crystal & symmetry & system & experiment & functional & remark & calculated bandgap [eV] \\
\hline
cubic lithium tungstate & Fd3̄m & - & Li2WO4 (R-3): optical gap = 4.1 eV (direct allowed Tauc fit, UV-Vis Kubelka-Munk Tauc plot) & HSE06 & - & 6.50 \\
tetragonal Ti₂Pt₂Cu₂InAl & P4̄m2 & - & - & r2SCAN & - & 0.00 \\
orthorhombic Ta₆Te₃S & Amm2 & ε = -3% along [010], all other strain components zero & - & HISS+SOC & - & 0.00 \\
monoclinic Na₂HgF₄(010) & C2/m & d_slab = 8.5 Å & - & HSE06 & - & 3.88 \\
monoclinic K₃Ca(AsO₄)₂ & C2/m & - & - & HSE06 & - & 2.73 \\
rhombohedral ZnAlAsSe & R3m & under biaxial strain of -1% in the (0001) plane & - & evGW0@PBEsol & - & 2.57 \\
ZrTaFe2 & P4/mmm & - & - & rMS-RPBEl & - & 0.00 \\
GeSi5C2 & Amm2 & at 4.5 GPa & - & TPSS & - & 0.00 \\
Y2AlInO6 & Cm & -2% biaxial strain in the (100) plane & - & HSE06 & - & 4.53 \\
orthorhombic UAu₂Al & Pnma & - & band gap = 0 eV (YPd2Si type, a metal, no gap) & r2SCAN & - & 0.00 \\
Nb2PtCo3 & R-3m & +1% uniaxial strain along [1-100] & - & PBEsol & - & 0.00 \\
orthorhombic Cu₂SiSe₂S & Cmc2₁ & - & - & HSE06 & - & 1.98 \\
hexagonal SrLa₂Ge₆ & P6/mmm & - & - & r2SCAN & - & 0.00 \\
Be23Si5N22 & Pm & - & - & HSE06 & - & 4.81 \\
monoclinic C₂P₂O₆S₂ & C2/c & external pressure of 6 GPa & - & r2SCAN+D4+SOC & - & 1.98 \\
orthorhombic BaCa₃Te₄ & Cmmm & - & - & LDA (VWN) & - & 1.40 \\
rhombohedral Sr₃SmRhO₆ & R3̄c & - & - & HSE06 & 4f levels left out & 3.95 \\
hexagonal Sr₃(BO₃)As & P6₃/mmc & - & - & HSE06 & - & 2.78 \\
monoclinic C₁₆H₁₉FO & P2₁ & - & - & r2SCAN+rVV10 & - & 3.76 \\
orthorhombic lithium metaborate & Pca2₁ & - & LiBO2 (P21/c): optical gap = 7.56 eV (vacuum-UV transmission cutoff) & GW (G₀W₀@r2SCAN) & - & 11.63 \\
orthorhombic CeMgRuRh & Pmmm & - & - & r2SCAN & - & 0.00 \\
C54 TiGe2 & Fddd & (110) surface, 4.3 Å film & bulk TiGe2 (Fddd): band gap = 0 eV (metallic, no gap) & HSE12 & - & 0.00 \\
rhombohedral CdPbF₆ & R3̄ & external pressure of 6 GPa & - & GW (G₀W₀@PBE) & - & 5.05 \\
monoclinic Ni₂MnTe₆ & C2/m & - & - & HSE06 & - & 0.00 \\